With r²SCAN+U, we obtain for BaLaFe3O7 (Cmm2) an atomic volume of 15.4 Å³/atom.
With r²SCAN+rVV10, averaged at 300 K, we obtain for Cd2AsI (I-42d) an avg. m_h* of 0.70 m₀.
With r²SCAN+rVV10, we obtain for ordered W0.5Mo0.5O3 (R3) (remark: without LO-TO splitting) an ω_max(Γ) of 1038 cm-1.
Calculations on LiTiNS (Pmmn) with DFT-HSE06 yield a calculated direct band gap of 1.30 eV.
Calculations on LiZr2N3 (Immm) with DFT-r2SCAN yield a low-frequency dielectric constant of 55.6.
With r²SCAN+rVV10, we obtain for SnCd3Se2Te2 (P4mm) ((001) in-plane biaxial strain of +1%) a density of states within about 0.2 eV of the Fermi energy of 0.171 states/eV per atom.
Calculations on Ag2HgSnSe4 (I222) with DFT-HSE06 yield a calculated band gap of 1.22 eV.
With r²SCAN+rVV10, we obtain for potassium hexafluoronickelate(IV) (Fm-3m) a ρ_calc of 3.33 g/cm3 and a cohesive energy of the solid of 3.87 eV per atom.
With PBEsol, quasi-harmonic to first order, we obtain for U2OsC2 (I4/mmm) an average linear thermal expansion coefficient at 300 K (PBEsol) of 5.7 10⁻⁶/K, an average linear thermal expansion coefficient from 300 to 1000 K calculated with PBEsol of 6.6 10⁻⁶/K and a mode-averaged Grüneisen parameter at 300 K calculated with the PBEsol functional of 1.45.
With DFT-r2SCAN, we obtain for LiCu3O2 (Ibam) a magnetic moment per atom of 0.00 μ_B/atom.
With DFT-r2SCAN, we obtain for MgGeTeO6 (P312) a formation energy per atom of -1.79 eV per atom.
When LuPt2Si2 (I4/mmm) is measured, the volume is 16.67 Å³/atom (diffraction). Calculations on LuPt2Si2 (Fmmm) with DFT-r2SCAN yield an atomic volume of 16.9 Å³/atom.
With DD-r²SCANH with spin-orbit coupling, we obtain for Ag2MgF4 (I4/mmm) a calculated band gap of 5.55 eV.
With DFT-PBEsol, we obtain for CaMg2Sb2 (P-3m1) a low-frequency dielectric constant of 16.9.
Calculations on GePoO4 (I41/amd) with r²SCAN+D4 yield a formation energy per atom of -1.48 eV per atom.
With DFT-r2SCAN, we obtain for pyrochlore lutetium titanate (Fd-3m) a magnetic moment per atom of 0.00 μ_B/atom.